DFT results

With r2SCAN, we obtain for Rb [I4/mmm] a volume per atom of 94.9 A^3/atom. Experiment gives Rb (Im-3m) a volume of 88.56 Å³/atom (90 K, diffraction).
Calculations on L12 PdAu3 [Pm-3m] with PET-OMAD-S (machine-learned potential) yield a volume per atom of 16.3 A^3/atom.
Calculations on BaUMoO7 [Cmcm] with r2SCAN+rVV10 yield a volume per atom of 13.8 A^3/atom.
With PBEsol, we obtain for CdHgS2 [P-4m2] a volume per atom of 25.2 A^3/atom.